Calculated properties

1. AlH₆LiMn (space group P2₁/c): HSE theoretical electronic band gap 2.7 eV
2. F₆Li₂Sn (space group R3): TASK theoretical electronic band gap 7.9 eV
3. Hf₄O₁₅Pb₅Th (space group R3c): r²SCAN theoretical electronic band gap 3.3 eV
4. alpha-SnS (space group Pnma): revM06 theoretical electronic band gap 2.5 eV; vs observed: band gap = 1.16 eV (orthorhombic (GeS-type, Pnma), single crystal, 20 K, x-polarised optical absorption)